DFT results

## Hg4CdAs2I4 [P21, No. 4]
r2SCAN+rVV10 results
bulk modulus: 28 GPa

## YAgF4 [P4/mmm]
r2SCAN results
bulk modulus: 88 GPa

## SrNbRuAs2 [I-4m2, No. 119]
r2SCAN results
bulk modulus: 87 GPa

## Rb2Ag2SnTe4 [Fmm2, No. 42]
r2SCAN+rVV10 results
bulk modulus: 24 GPa

## CaYMn2O6 [Pmn21]
r2SCAN+U results
bulk modulus: 187 GPa

## Sc5MgGa3 [P63/mcm, No. 193]
r2SCAN results
bulk modulus: 75 GPa

## (C4H10O2N)Cl·H2O [P1, No. 1]
r2SCAN+rVV10 results
bulk modulus: 16 GPa

## ThTc2Si2 [I4/mmm, No. 139]
r2SCAN results
bulk modulus: 158 GPa

## ScHf2Al2 [P4/mbm, No. 127]
r2SCAN results
bulk modulus: 107 GPa

## VMo8 [I4/mmm, No. 139]
r2SCAN results
bulk modulus: 264 GPa

## KCrV2O7 [P2/c, No. 13]
r2SCAN+U results
bulk modulus: 72 GPa

## Ag4SbSe4 [C2/m, No. 12]
r2SCAN+rVV10 results
bulk modulus: 22 GPa

## Y2ScInN [P4/mmm, No. 123]
r2SCAN results
bulk modulus: 97 GPa

## Sr2LiCuP2 [Pmm2, No. 25], 2/2 SL
HSE06 results
bulk modulus: 55 GPa

## B20 iron monogermanide
r2SCAN results
bulk modulus: 106 GPa
expt.: bulk modulus 130 GPa (cubic B20, 295 K, high-pressure synchrotron powder diffraction)

## BaCuZnGa2 [I-4m2, No. 119]
r2SCAN results
bulk modulus: 54 GPa

## Hf3TaC4 [R-3m, No. 166]
r2SCAN results
bulk modulus: 269 GPa

## BaSr2WO6 [P21/c]
r2SCAN results
bulk modulus: 100 GPa

## Ti5TaC5 [C2/m, No. 12]
r2SCAN results
bulk modulus: 240 GPa

## FePtSbO6 [P-31c, No. 163]
r2SCAN+U results
bulk modulus: 192 GPa

## Y5MgZn4 [P4/mmm]
r2SCAN results
bulk modulus: 59 GPa

## NaIO3 [Pnma]
r2SCAN results
bulk modulus: 34 GPa

## TiTa6Ru2 [C2/m, No. 12]
r2SCAN results
bulk modulus: 220 GPa

## YRuRh2C [P4/mmm, No. 123]
r2SCAN results
bulk modulus: 218 GPa